Computed values

Formula, Space group, Case, Functional, Remark, Result, measured
C17H17N3Zn, "C2/c, No. 15", -, HSE, -, computed bandgap energy 2.65 eV, -
rock-salt HfN, Fm-3m, -, GGA-PBE, -, lattice parameter a 4.547 angstrom, a = 4.524 Å (B1 (NaCl))
Ca-ended CaZrO3 (010)/Al (111) interface, -, -, r2SCAN+rVV10, this method failed its lab check, ideal work of separation (W_sep) 1.13 J m⁻²; work of adhesion (capped at twice the metal surface energy) 1.13 J m⁻²; Young–Dupré contact angle 84 degrees, -
MgTeO4, "P2/c, No. 13", at a temperature of 600 K, r²SCAN, -, upper cut-off frequency enclosing 50% of the integrated spectral thermal conductivity κ(ω) 87 1/cm; upper cut-off frequency enclosing 90% of the integrated spectral thermal conductivity κ(ω) 312 1/cm, -
RbGeVI6, "P312, No. 149", -, HSE, -, computed bandgap energy 1.34 eV, -
InSbS, C2/m, at 600 K, r2SCAN+rVV10, -, upper cut-off frequency enclosing 50% of the integrated spectral thermal conductivity κ(ω) for 100 nm grains 41 1/cm; upper cut-off frequency enclosing 90% of the integrated spectral thermal conductivity κ(ω) for 100 nm grains 93 1/cm, -
Li2RaPbSe4, I-42m, -, r²SCAN, -, computed bandgap energy 1.06 eV, -
monoclinic InNbO4 (110)/rhombohedral NaNO3 (10-14), -, -, r2SCAN+rVV10 with HSE06 band edges, -, VBM of InNbO4 relative to NaNO3 1.47 eV; CBM of InNbO4 relative to NaNO3 1.21 eV, -
WMoSe4, "P-6m2, No. 187", antisite selenium on the tungsten sublattice, DD-RSH-CAM, further charges may be stable, charge-state transition level (-/0) referenced to the VBM 0.97 eV; charge-state transition level (-/0) under the CBM 0.44 eV, -
indium(II) telluride-II, -, "In 3d core level, reference: indium, in space group 139", r²SCAN, -, XPS binding energy referenced to EF 444.16 eV; binding energy shift ΔEB 0.26 eV; initial-state contribution to the core-level shift 0.19 eV; screening contribution to the core-level shift 0.08 eV, -
BaCuSi2P3, "P2_1/m, No. 11", -, r²SCAN, -, C11 65.3 GPa; C12 16.0 GPa; C13 31.4 GPa; C22 137 GPa; C23 20.6 GPa; C33 54.0 GPa, -
Al3As2Bi, "Imm2, No. 44", -, N12, -, lowest zone-center optical phonon frequency (negative if imaginary) 57.23 1/cm, -
Pu2TcPt3Si4, "P-4m2, No. 115", -, r²SCAN, -, electronic density of states N(EF) with SO coupling 0.74 per eV per atom, -
Nb3Se5Cl7, P21/m, -, r2SCAN+rVV10, -, volume 24.9 Å³/atom, volume = 24.81 Å³/atom (diffraction)
LaRu12, "I4/mmm, No. 139", -, PET-OMat-S (machine-learned potential), -, ΔEf 0.20 eV/atom, -
Pd2CoCuIn8, "I4/mmm, No. 139", -, HSE12s, -, volume 21.0 Å³/atom, -
GeB3, "Imma, No. 74", -, r2SCAN + SOC, -, thermoelectric power of the undoped crystal at 900 K with density-of-states scattering -884 uV/K, -
InAl3Sb4, "P-43m, No. 215", "(210) slab, outermost layer Sb, subsurface InAl, from the bulk band edges", r2SCAN+rVV10, -, valence band maximum below the vacuum level 4.61 eV, -
hexagonal molybdenum monophosphide, -, +0.5% (0001) biaxial strain, optB88-vdW, -, "electronic DOS in a window of about ±0.2 eV centered on the Fermi energy 0.434 states/eV per atom; mean Fermi velocity ⟨vF⟩ 5.673 10⁵ m/s; unscreened plasma energy averaged over polarisation directions 5.240 eV; unscreened plasma energy in the basal plane 4.960 eV; bare c-axis plasma frequency ωp,c 5.760 eV; mean ρ0 × λ over crystal directions 11.42 10⁻¹⁶ Ω m²", -
HfZrS3Te, "Cm, No. 8", -1.5% (100) biaxial strain, rVV10, -, volume 25.0 Å³/atom, -
NbAuAl2, "P4/mmm, No. 123", +2% (100) biaxial strain, r²SCAN, -, lowest zone-center optical phonon frequency (negative if imaginary) 66.62 1/cm, -
film of tetragonal Ni3P (110) on cubic ZnS (110), -, -, r2SCAN+rVV10, -, shortest interfacial contact distance 2.20 angstrom; interfacial dipole energy -0.261 eV, -
TlHPO3, P21/c, electrons, HSE06 + SOC, -, thermoelectric power (TEP) at 600 K with doping of 1e+18 per cubic centimetre -664 uV/K; thermoelectric power (TEP) at 600 K with doping of 1e+19 per cubic centimetre -466 uV/K; thermoelectric power (TEP) at 600 K with doping of 1e+20 per cubic centimetre -273 uV/K; thermoelectric power (TEP) at 600 K with doping of 1e+21 per cubic centimetre -104 uV/K, -
AlIrF6, "R-3, No. 148", at a temperature of 300 K, r²SCAN, -, upper cut-off frequency enclosing 50% of the integrated spectral thermal conductivity κ(ω) for 100 nm grains 85 1/cm; upper cut-off frequency enclosing 90% of the integrated spectral thermal conductivity κ(ω) for 100 nm grains 243 1/cm, -
monocalcium silicate-walstromite, -, "neutral calcium monovacancy, 2i, frac. coords. 0.41 0.77 0.35, μ_Ca at the Ca-rich limit", r²SCAN, -, change in total magnetic moment 0.0 Bohr magnetons, -
SrCaZnAs2, Cmc21, -, HISS+SOC, -, computed maximum bandgap in the neighbourhood of the Fermi energy 1.573 eV; computed ε(lowest unoccupied) − ε(highest occupied) 1.573 eV, -
CaTi4(AsO4)6, "R-3, No. 148", -, r2SCAN shifted to the HSE06 gap, -, direct absorption edge (α = 1 μm⁻¹) 4.87 eV; computed absorption onset relative to the band gap 0.01 eV; direct absorption edge (α = 10 μm⁻¹) 5.11 eV; optical absorption coefficient for vertical transitions at a wavelength of 589 nm 0.00 per μm; ideal solar cell efficiency for a 0.5 μm thick absorber with direct absorption only 0.0 %, -
Mg4InSn5, "P4/mmm, No. 123", -, r²SCAN, -, unscreened Drude plasma energy 8.01 eV; lowest of the three principal unscreened plasma energies 5.68 eV; first (lowest) plasmon energy 12.62 eV; quasi-static Q_LSPR (−ε1/ε2) at 633 nm 0.87; αs (opaque sample) 17 %; visible transmittance T_vis at a film thickness of 10 nm 15 %, -
C15H13Cl4N3Zn, Imm2, -, HSE, -, computed bandgap energy 3.30 eV, -
Rb2KIrF6, "C2/m, No. 12", -, r2SCAN shifted to the HSE06 gap + SOC, -, direct absorption edge (α = 1 μm⁻¹) 8.14 eV; computed absorption onset relative to the band gap 3.68 eV; direct absorption edge (α = 10 μm⁻¹) 9.12 eV; optical absorption coefficient for vertical transitions at a wavelength of 589 nm 0.00 per μm; ideal solar cell efficiency for a 0.5 μm thick absorber with direct absorption only 0.0 %, -
EuGa2Al2, "I4/mmm, No. 139", "(100) slab, 4.2 Å thick film", HSE, doubtful: it includes the strain energy of another functional's geometry, surface energy γ 0.97 J m⁻², -
CoFeO(BO3) warwickite, "Pnma, No. 62", -, r2SCAN+U, -, ratio of bulk modulus to shear modulus 2.51; speed of longitudinal sound waves 7.44 km/s; transverse sound velocity 3.80 km/s; Debye-averaged speed of sound 4.25 km/s; ΘD 593 K; κ_min 1.8 W/(m K), -